According to r2SCAN+rVV10, CaIn2Se4 (space group Cccm, orthorhombic) has a quadrupole coupling size (In) of 152 MHz and a highest NQR line (In) of 24.3 MHz.
According to DFT (r2SCAN), Rb2TiO3 (space group Cmce, orthorhombic) (temp. 300 K) has a lattice thermal conductivity (a) of 1.8 W/(m K), a lattice thermal conductivity (b) of 0.88 W/(m K) and a lattice thermal conductivity (c) of 0.90 W/(m K).
At the r2SCAN+U level, V2WO6 (space group Pbcn, orthorhombic) shows a largest atomic moment of 1.52 μB, a magnetisation of 0.00 T and a lead of parallel spins over the best other order of -12 meV per magnetic atom. Experimentally, V2WO6 (P42/mnm) has an ordered moment of 0.9 μB (for V, neutron powder diffraction).
At the DFT (r2SCAN) level, MgPd2Au5 (space group Pbam, orthorhombic) shows a reflectance (450 nm) of 53 %, a reflectance (550 nm) of 58 %, a reflectance (633 nm) of 65 % and a reflectance (650 nm) of 67 %.
According to DFT-PBEsol, ferroelectric LiNbO3 (space group R3c) has a computed band gap of 3.50 eV. In the lab, it shows a band gap of 4.0 eV (trigonal).
At the hybrid DFT (HSE06) level, Sn3Br4F8 (space group P21/c) shows a computed band gap of 2.79 eV.
According to DFT (r2SCAN), Cu3Zn2Al (space group Cmmm, orthorhombic) has a colour CIELAB (L*) of 76, a colour CIELAB (a*) of -3, a colour CIELAB (b*) of -8 and a colour CIELAB (C*) of 9.
According to DFT (r2SCAN), LaPt2As2 (space group I4/mmm, tetragonal) has a plasma frequency of 5.33 eV, a rms Fermi velocity of 6.68 ×10⁵ m/s, a resistivity times mean free path of 12.4 ×10⁻¹⁶ Ω m², a lowest plasma frequency of 3.91 eV, a highest plasma frequency of 5.92 eV and a resistivity times mean free path along best axis of 10.6 ×10⁻¹⁶ Ω m².
At the DFT (r2SCAN) level, NiPt7Cu4 (space group P-3m1, trigonal) shows a magnetic moment of 0.14 μB per atom.
According to DFT (LDA), Cd substituting for Mg in MgYIn (space group P31m) (1 in 9) has a density of states within about 0.4 eV of the Fermi level of 0.319 states/eV per atom.
At the r2SCAN+rVV10 level, Ge9Se16F4 (space group I-4) shows a density of 4.57 g/cm³, an energy above competing phases of 14 meV/atom and a cohesive energy of 3.55 eV/atom.
At the DFT (r2SCAN) level, YZrAs2 (space group P4/mmm, tetragonal) shows a states at the Fermi level per eV per atom of its element (Y 4d) of 0.31, a states at the Fermi level per eV per atom of its element (Zr 4d) of 0.85, a states at the Fermi level per eV per atom of its element (As 4s) of 0.006 and a states at the Fermi level per eV per atom of its element (As 4p) of 0.11.
According to DFT-PBEsol, Cs2PtF4Cl2 (space group I4/mmm, tetragonal) (-2% uniaxial deformation along [001]) has a lowest optical phonon at the zone centre (negative if imaginary) of 30.20 cm⁻¹, a mean electronic relative permittivity of 2.852, a long-wavelength refractive index (mean over directions) of 1.689 and a birefringence (extraordinary less ordinary index) of 0.156.
According to DFT (r2SCAN), Ba2Se7O16 (space group P1, triclinic) has a magnetic moment of 0.00 μB per atom.
At the r2SCAN+rVV10 level, Ba(110) on a NbB(111) substrate shows a work of separation of 1.85 J/m², a work of adhesion (at most twice the metal's surface energy) of 0.80 J/m², a contact angle of 0 degrees and a spacing of 2.49 Å.
According to DFT (r2SCAN), Zr3AlC2 MAX phase (temp. 600 K) has a cubic forces at classical thermal displacements percent of harmonic of 18, a four phonon percent of heat carrying phonons scattering of 12 and a tunnelling percent of conductivity of 5.
According to HSE06 with spin–orbit coupling, mobile electrons in Sr2In2O5 (space group C2/m, monoclinic) has a highest power factor over relaxation time (300 K) of 2.2 ×10¹⁰ W/(m K² s), a highest power factor over relaxation time (600 K) of 6.2 ×10¹⁰ W/(m K² s) and a highest power factor over relaxation time (900 K) of 11 ×10¹⁰ W/(m K² s).
According to DFT (r2SCAN), a neutral Cu monovacancy in monoclinic Cu6Sn5 (4e site (0, 0.16, 0.25), under Cu-rich conditions) has a unrelaxed formation energy of 0.29 eV and a change of net moment of 0.0 μB.
At the r2SCAN+rVV10 level, Ra2Ca2Bi2S (space group I4/mmm) shows an energy above hull of 0.0 meV/atom, a cohesive energy of 3.79 eV/atom, a density of 6.22 g/cm³ and a formation energy with spin-orbit coupling of -1.494 eV/atom.
At the r2SCAN+rVV10 level, Sr(001) on a diamond-type C(001) substrate (remark: this method failed its lab check) shows a work of separation of 2.00 J/m², a work of adhesion (at most twice the metal's surface energy) of 0.84 J/m² and a contact angle of 0 degrees.
At the DFT (r2SCAN) level, BaCaMgSn2 (space group I-4m2, tetragonal) shows a wavelength (dip in reflectance) of 480 nm and a reflectance (dip in reflectance) of 43 %.
According to r2SCANh, WCd7Zn8Sn16Sb32 (space group P-4, tetragonal) has a computed band gap of 0.44 eV.
According to r2SCAN+U+rVV10, TlCdFe2Cl8 (space group P1, triclinic) has a magnetisation of 0.036 T.
At the hybrid DFT (HSE06) level, KCuPO4 (space group Cmce) shows a sizes of the largest moments within atomic spheres (Cu) of 0.74 μB.
According to DFT-PBEsol, YVIr2Sb2 (space group Pmn21, orthorhombic) has a hole mass (harmonic mean over directions) of 0.775 m_e.
At the AM05 level, YAg2Al2 (space group Cmme) shows a density of states within about 0.4 eV of the Fermi level of 0.508 states/eV per atom.
According to DFT (r2SCAN), Hf3Zr3FeAl2 (space group P-62m, hexagonal) has a states at the Fermi level of 0.98 per eV per atom.
At the DD-RSH-CAM level, an interstitial W atom in Si2(CN2)N2 (space group Aea2, orthorhombic) shows an emission width at 300 K (electron capture at charge +1) of 0.74 eV.
According to DFT (r2SCAN), CdSiP2 (space group I-42d) (remark: signs depend on the cell's orientation) has a piezoelectric stress coefficient (e14) of 0.19 C/m² and a piezoelectric stress coefficient (e36) of -0.02 C/m².
At the DD-RSH-CAM level, a substitutional Si impurity at the N site in B1 YN shows a transition level above valence band (+2/+1) of 0.37 eV, a transition level below conduction band (+2/+1) of 0.72 eV, a transition level above valence band (+1/0) of 0.70 eV, a transition level below conduction band (+1/0) of 0.39 eV, a transition level above valence band (0/-1) of 1.01 eV and a transition level below conduction band (0/-1) of 0.08 eV.
According to DFT (r2SCAN), Ba3Au2Sn4 (space group C2/m) has an electrons per atom (filled shells, Ba 5p) of 6.0, a band centre from the Fermi level (filled shells, Ba 5p) of -13.85 eV, an electrons per atom (filled shells, Au 5d) of 9.7, a band centre from the Fermi level (filled shells, Au 5d) of -4.52 eV, an electrons per atom (filled shells, Sn 5s) of 1.6 and a band centre from the Fermi level (filled shells, Sn 5s) of -7.20 eV.
At the DFT (r2SCAN) level, MgHf4Pd15 (space group P4/mmm, tetragonal) shows a nearest neighbours (Hf–Pd) of 2.72 Å, a nearest neighbours (Pd–Pd) of 2.80 Å and a nearest neighbours (Mg–Pd) of 2.81 Å.